Experimental results

## UB12 (D2f, Fm-3m, Z = 4)
Experimental results
cell volume: 416.8 Å³, or 8.02 Å³ per atom

## Sr2NiWO6 (I4/m, 20 atoms per cell, 300 K, neutron powder diffraction)
Experimental results
cell volume: 244.7 Å³, or 12.24 Å³ per atom

## Ga2O3 (corundum type, R-3c, hexagonal axes, Z = 6)
Experimental results
cell volume: 289.7 Å³, or 9.66 Å³ per atom

## BiSI (Pnma, 12 atoms per cell, powder X-ray diffraction)
Experimental results
cell volume: 364.8 Å³, or 30.40 Å³ per atom

## Zr3Cd3AgF20 (P63/m, Z = 2, diffraction)
Experimental results
cell volume: 794.2 Å³, or 14.71 Å³ per atom

## K2Cu2S3O12 (P212121, Z = 4, 293 K, diffraction)
Experimental results
cell volume: 1071 Å³, or 14.09 Å³ per atom

## BaThO3 (E2_1 (perovskite type), Pm-3m, 5 atoms per cell, listed as cubic, diffraction)
Experimental results
cell volume: 90.52 Å³, or 18.10 Å³ per atom

## ThN (rocksalt, Fm-3m, 8 atoms per cell)
Experimental results
cell volume: 137.9 Å³, or 17.24 Å³ per atom